Computed values

We ran r2SCAN+rVV10 on NiSi3P4(102) on ZrS3(001) and found that its interface separation energy is 0.17 J/m^2, its shortest nearest-neighbour distance across the interface is 2.29 Å and its potential step due to the interface dipole is 0.08 eV.
We ran r2SCAN+rVV10 on orthorhombic Bi3AsS6 (space group Cmc21) and found that its me* along c is 0.55 m0, its me*[100] is 0.67 m0 and its electron effective mass me* along the b direction is 1.6 m0.
We ran HSE06 on triclinic C4H8Li2O8(1-11) (space group P-1) (outermost layer H (out of C2H3), subsurface HO, HO, O, C2H2 (out of C2H3) and H, from the bulk band edges) and found that its surface ionization potential (IP) is 7.5 eV.
When GaAlSb2 (space group P-4m2) is calculated with r²SCAN, the clamped-ion dielectric permittivity ε(∞) is 12.54, the frequency of the lowest Γ-point optical mode is 65 cm^-1, the maximum zone-center phonon frequency with LO-TO splitting is 337 cm^-1 and the highest principal value of the static permittivity tensor ε(0) is 13.8.
When ScAl3C3 (space group P63/mmc) is calculated with HSE06, the calculated energy gap is 0.7 eV.
We ran r2SCAN+rVV10 on trigonal HfZrNbTe6 (space group P3m1) (+1.6% (0001) biaxial strain, out-of-plane dimension fixed) and found that its lowest zone-centre optic mode frequency (negative when imaginary) is 18.33 cm^-1.
We ran r2SCAN+rVV10 on CuP4Se3Cl (space group P21/c) and found that its elastic tensor component C46 is -0.1 GPa.
When Ca4ZnAl3 (space group Pmm2) is calculated with r²SCAN, the principal EFG component Vzz at the Zn site is 7.43 ×10²¹ V/m², the quadrupole asymmetry parameter for zinc is 0.70, the Zn quadrupolar coupling magnitude is 21.9 MHz and the highest NQR transition frequency for Zn is 6.09 MHz.
We ran r2SCAN+D4 on orthorhombic rhodium monogermanide and found that its volume per atom is 15 A^3/atom. Measurements on RhGe (Pnma) find a volume of 15.01 Å³/atom (diffraction).
When P substituting for O (site 1 of 4) in Ba4Ru3O10 (space group Cmce) (1 in 20) is calculated with MACE-MPA-0 (machine-learned potential), the substitution energy E_sub is 3.2 eV.
We ran r²SCAN on FeCo6 (space group C2/m) and found that its magnetic moment on the iron atom is 2.96 μ_B.
When hexagonal BaNi2Al3(10-10) (space group P6/mmm) (spin-paired calculation) is calculated with r²SCAN, the surface energy per unit area is 0.9 J/m^2.
When conduction-band electrons in tetragonal Na2CdSnS4 (space group I-4) is calculated with r2SCAN + spin-orbit coupling, the Seebeck coefficient at 300 K and a carrier concentration of 1e+18 cm⁻³ is -352 uV/K, the Seebeck coefficient at 300 K and a carrier concentration of 1e+19 cm⁻³ is -168 uV/K and the Seebeck coefficient at 300 K and a carrier concentration of 1e+20 cm⁻³ is -49 uV/K.
When tetragonal NiRhAs (space group P4/nmm) is calculated with r²SCAN, the R at λ = 450 nm is 54 %, the R at λ = 550 nm is 50 %, the R at λ = 633 nm is 54 % and the R at λ = 650 nm is 54 %.
We ran PET-OMat-S (machine-learned potential) on A15 triniobium germanide (space group Pm-3n) and found that its VRH shear modulus G is 62.75 GPa, its Young's modulus E in the Hill approximation is 166.6 GPa, its elastic tensor component C11 is 256.0 GPa, its elastic tensor component C12 is 113.1 GPa, its elastic tensor component C44 is 57.56 GPa and its polycrystalline Poisson's ratio ν (Hill average) is 0.327.
We ran r²SCAN on sodium substituting for lithium in triclinic Li2Sn2Se3 (space group P-1) (1 of 10 replaced) (remark: doubtful: the cells may differ in a second way, such as a distortion that only some of them made, so their differences needn't come from the stated change) and found that its substitution energy E_sub is 0.4 eV.